When PdAu7 (Fm-3m) is calculated with SG4, the calculated E_gap is 0.00 eV.
We ran HSE06 hybrid DFT on TcOCl2 (C2/m) and found that its calculated E_gap is 0.47 eV.
We ran HSE06 hybrid DFT on Cs6BaF8 (Fm-3m) and found that its calculated E_gap is 7.05 eV.
When Rb2AuI (P4/mmm) (same cell size and shape as Rb2AuBr) is calculated with DFT (PBEsol), the calculated E_gap is 1.28 eV.
We ran DFT-LDA on Sc3S4 (C2/m) and found that its calculated E_gap is 0.00 eV.
When ordered Rb0.25K0.5Li0.25H (Cmcm) is calculated with HSE06 hybrid DFT, the calculated E_gap is 4.34 eV.
Measurements on Cd12Ge17B8O58 (phase not stated) find a band gap of 4.27 eV (powder). We ran r²SCAN0 on Cd12Ge17B8O58 (P-4) (at the r2SCAN geometry) and found that its calculated E_gap is 4.91 eV.
We ran HSE06+D3 on CH3BO2N2 (P21) and found that its calculated E_gap is 5.85 eV.
We ran r²SCAN+rVV10 on CsBaVS4 (P21/m) and found that its calculated E_gap is 1.76 eV.
We ran HSE06 hybrid DFT on Ba3Sn2S7 (P21/c) and found that its calculated E_gap is 3.33 eV.
When GeO (P212121) is calculated with HSE06 hybrid DFT, the calculated E_gap is 1.64 eV.
When Ti8AgPdZn2 (I4/mmm) (+1% [001] uniaxial strain) is calculated with r2SCAN meta-GGA, the calculated E_gap is 0.00 eV.
When Fe2Ga2S5 (P63/mmc) is calculated with HSE06 hybrid DFT, the calculated E_gap is 1.32 eV.
We ran HSE06 hybrid DFT on La3Ga2Se7 (P21) and found that its calculated E_gap is 2.17 eV.
We ran r2SCAN meta-GGA on Ti3Ga2 (P4/mbm) and found that its calculated E_gap is 0.00 eV.
Experiment gives IrP2 (P21/c) an optical gap of 1.1 eV (arsenopyrite, single crystal, 295 K, contains 0.24 wt% Sn and 0.006 wt% Cu, optical absorption). We ran evGW0 on IrP2 (P21/c) and found that its calculated E_gap is 1.24 eV.
We ran HSE06 hybrid DFT on TlGeVO5 (P31) and found that its calculated E_gap is 3.76 eV.
In the lab, SnS2 (P63mc) shows a band gap of 2.22 eV (4-layer polytype, optical absorption). We ran r²SCAN0 on 4H-SnS2 and found that its calculated E_gap is 3.02 eV.
When BiSb3P4S4 (P1) is calculated with HSE06+D3(BJ), the calculated E_gap is 1.45 eV.
We ran r2SCAN meta-GGA on Ag3TaI2F6 (C2/m) and found that its calculated E_gap is 2.74 eV.
We ran HSE06 hybrid DFT on ScSbO4 (Cmmm) and found that its calculated E_gap is 3.38 eV.
When ordered Mg0.75Zn0.25O (Pmmm) (+2.4% (001) biaxial strain, out-of-plane dimension fixed) is calculated with r²SCAN+D3(BJ), the calculated E_gap is 3.48 eV.
We ran HSE06 hybrid DFT on CaMnSb2(100) (P4/nmm) (6.4 Å thick layer) (remark: not the ground state) and found that its calculated E_gap is 0.00 eV.
We ran PBE0-1/3 on TaNiGa (F-43m) and found that its calculated E_gap is 1.25 eV.